With HSE06 hybrid DFT, we obtain for Cr substituting for Ta in Ta2O5 (space group Pmmn) (6.25% Cr) a lattice parameter a of 3.825 Å, a b of 12.88 Å, a unit-cell parameter c of 3.877 Å, an average distance from the dopant site to its 6 nearest neighbors of 1.873 Å and a volumetric strain based on volume per atom of -0.939 %. Calculations on Cu at the Mg position (Cu(Mg)) (site 2 of 2) in Mg2CdZn3Te6 (space group No. 1) (1/4 substitution) with r2SCAN meta-GGA yield a lattice parameter a of 4.359 Å, a b of 7.282 Å, a unit-cell parameter c of 11.76 Å, an average distance from the dopant site to its 4 nearest neighbors of 2.602 Å and a volumetric strain based on volume per atom of -2.538 %. With r2SCAN meta-GGA, we obtain for RuSn2 (space group I4/mcm) a lattice parameter a of 6.381 Å, a unit-cell parameter c of 5.767 Å, a density ρ of 9.575 g cm⁻³ and a mean NN distance of 2.789 Å. Experimentally, it has a = 6.389, c = 5.693 Å (diffraction). With RPBE, we obtain for Ba4Ag3Ge20 (space group No. 223) a lattice parameter a of 11.129 Å. In the lab, Ba4Ag3Ge20 (Pm-3n) shows a = 10.847 Å (clathrate type I, 298 K). With B3LYP, we obtain for LiCu3TiS4 (space group P-43m) a lattice parameter a of 5.612 Å. As measured, LiCu3TiS4 (P-43m) has a = 5.506 Å (single crystal, 293 K, single-crystal X-ray diffraction). Calculations on distorted inverse spinel lithium copper vanadate with HSE06 hybrid DFT yield a lattice parameter a of 5.617 Å, a b of 5.751 Å and a unit-cell parameter c of 8.906 Å. As measured, it has a = 5.662, c = 8.758 Å (orthorhombic, Imma setting, diffraction, on the paper's own axes). With HSE06 hybrid DFT, we obtain for CsNaZnS2 (space group No. 15) (+3% [100] uniaxial strain) a lattice parameter a of 8.088 Å, a b of 12.02 Å, a unit-cell parameter c of 6.508 Å, a density ρ of 3.522 g cm⁻³, a mean NN distance of 2.685 Å and a shortest S–X distance (X in the first shell) of 2.380 Å. With DFT-LDA, we obtain for Ba6BiB3S12 (space group No. 14) a lattice parameter a of 12.620 Å, a b of 20.708 Å, a unit-cell parameter c of 8.135 Å and a lattice angle β of 101.38 degrees.